{"compound": "cobalt iridium germanide (Co3IrGe4)", "space_group": "C2/m, No. 12", "method": "PBEsol", "N(E) within ~0.2 eV of E_F [states/eV per atom]": 0.568, "G_H [GPa]": 78.68, "Young's modulus E in the Hill approximation [GPa]": 203.0, "Poisson's ratio (Voigt–Reuss–Hill average)": 0.290, "polycrystalline P-wave velocity [km s⁻¹]": 5.140, "transverse sound velocity v_t of the polycrystalline aggregate [km s⁻¹]": 2.795}
{"compound": "gold tin indium antimonide (AuSn4InSb4)", "space_group": "P2, No. 3", "system": "under an applied pressure of 4.5 GPa", "method": "PBEsol", "N(E) within ~0.2 eV of E_F [states/eV per atom]": 0.477}
{"compound": "SrAu2Cu", "space_group": "R-3m", "system": "(11-20) surface, 11.1 Å film", "method": "LDA", "N(E) within ~0.2 eV of E_F [states/eV per atom]": 0.312}
{"compound": "intermetallic TaAu3", "space_group": "Pmmn, No. 59", "method": "HISS", "N(E) within ~0.2 eV of E_F [states/eV per atom]": 0.230}
{"compound": "manganese cobalt germanide (MnCoGe)", "space_group": "P6_3/mmc, No. 194", "system": "ε = -2.25% along [11-20], all other strain components zero", "method": "HISS", "N(E) within ~0.2 eV of E_F [states/eV per atom]": 0.202, "spin polarization near E_F [%]": -1.53, "maximum local spin moment [Bohr magnetons]": 3.860, "experiment": "MnCoGe (hexagonal Ni2In-type, P63/mmc): ordered moment = 2.4 μB (for Mn, NMR)"}
{"compound": "PtPdGe2Si2", "space_group": "R-3m, No. 166", "method": "SCAN", "N(E) within ~0.2 eV of E_F [states/eV per atom]": 0.333}
{"compound": "intermetallic BaAuPb3", "space_group": "I4mm, No. 107", "method": "LDA", "N(E) within ~0.2 eV of E_F [states/eV per atom]": 0.355}
{"compound": "lead cadmium tin telluride (Pb2CdSnTe4)", "space_group": "P4mm, No. 99", "system": "-0.8% (110) biaxial strain", "method": "LDA", "N(E) within ~0.2 eV of E_F [states/eV per atom]": 0.139}
{"compound": "intermetallic Sr4MgAg", "space_group": "P4/mmm, No. 123", "method": "r2SCAN+SOC", "N(E) within ~0.2 eV of E_F [states/eV per atom]": 1.032}
{"compound": "SiSn", "space_group": "R-3m, No. 166", "method": "r2SCAN+SOC", "N(E) within ~0.2 eV of E_F [states/eV per atom]": 0.177}
{"compound": "intermetallic ZrAuAl2", "space_group": "Cmcm, No. 63", "system": "(001) surface plane, 13.4 Å thick layer", "method": "HSE06", "N(E) within ~0.2 eV of E_F [states/eV per atom]": 0.561}
{"compound": "nickel zinc arsenide (Ni5Zn2As)", "space_group": "I4/mmm, No. 139", "system": "(100) surface plane, 9.0 Å thick layer", "method": "HSE12s", "N(E) within ~0.2 eV of E_F [states/eV per atom]": 0.406}
{"compound": "strontium platinum nickel oxide (Sr2PtNiO6)", "space_group": "R-3, No. 148", "system": "(11-20) surface plane, 8.3 Å thick layer", "method": "PBEsol", "N(E) within ~0.2 eV of E_F [states/eV per atom]": 0.900}
{"compound": "RuRhPtAl3", "space_group": "Amm2", "system": "+3% biaxial strain in the (001) plane", "method": "vdW-DF-cx", "N(E) within ~0.2 eV of E_F [states/eV per atom]": 0.244}
{"compound": "Sb2Ga2SSe5", "space_group": "P-3m1", "system": "+1% uniaxial strain along [11-20], other dimensions held", "method": "PBEsol+D3(BJ)", "N(E) within ~0.2 eV of E_F [states/eV per atom]": 0.182}
{"compound": "MoPt2", "space_group": "Fd-3m", "method": "LDA", "remark": "doubtful", "N(E) within ~0.2 eV of E_F [states/eV per atom]": 0.607}